La2TeO2 (I4/mmm, 10 atoms per cell, diffraction) by measurement -> unit cell volume 222.6 Å³, or 22.26 Å³ per atom
FeGe2 (I4/mcm, Z = 4, diffraction) by measurement -> unit cell volume 171.9 Å³, or 14.33 Å³ per atom